First-principles data

* Mg3Nb2O8 (C2/m), -1.5% uniaxial strain along [001]: HISS calculated minimum direct energy gap 7.094 eV, elastic strain energy 1.295 meV atom⁻¹, applied uniaxial stress (σ > 0 for tension) -2.367 GPa
* CdGaGeInN4 (I-4), -3% uniaxial strain along [100]: SOGGA11-X calculated minimum direct energy gap 3.642 eV
* BeCd2S4Zn (R3m), -1.2% uniaxial strain along [11-20]: HSE06 calculated minimum direct energy gap 2.549 eV
* C6H3I3 (P212121), at 6 GPa: DSH calculated minimum direct energy gap 3.950 eV
* CaAl2C2 (P-3m1), at 2 GPa: HSE06 calculated minimum direct energy gap 2.799 eV
* FrRb2TaTe4 (I-42m): DSH calculated minimum direct energy gap 2.788 eV
* zinc-blende aluminum nitride, -1% uniaxial strain along [110]: r2SCAN calculated minimum direct energy gap 4.833 eV [expt.: AlN (F-43m): smallest direct gap = 5.93 eV (film, spectroscopic ellipsometry)]
* lead zirconate (PbZrO3) (R-3c): HSE06 calculated minimum direct energy gap 3.826 eV, median of the optical transition energies 7.737 eV
* Be3MgSe4 (P-43m), +1.5% biaxial strain in the (001) plane: B1WC calculated minimum direct energy gap 3.416 eV, elastic strain energy 2.658 meV atom⁻¹, ⟨σ∥⟩ (tension positive) 1.525 GPa
* ordered Na1.5Li0.5SrO2 (Cm), -1% biaxial strain in the (100) plane: RS-DDH calculated minimum direct energy gap 5.692 eV
* Be2SSe (I-42d), at 16 GPa: WC calculated minimum direct energy gap 3.962 eV
* ordered In0.25Ga0.5Al0.25P (P-42m): HSE06 calculated minimum direct energy gap 2.246 eV
* ordered Mg0.5Cd0.5S0.5Se0.5 (P3m1), at 3 GPa: HSE06 calculated minimum direct energy gap 2.330 eV
* silver fluoride (AgF) (I4/mmm), on the lattice of HgF: HSE06 calculated minimum direct energy gap 2.580 eV [expt.: unstrained AgF (Fm-3m): smallest direct gap = 4.63 eV (single crystal, direct transition at zone centre)]
* Ga5N6Sc (Pmm2), on the lattice of Ga5AlN6: DSH calculated minimum direct energy gap 3.980 eV
* BrClPb (110) (Pnma), 7.8 Å film: HISS calculated minimum direct energy gap 4.620 eV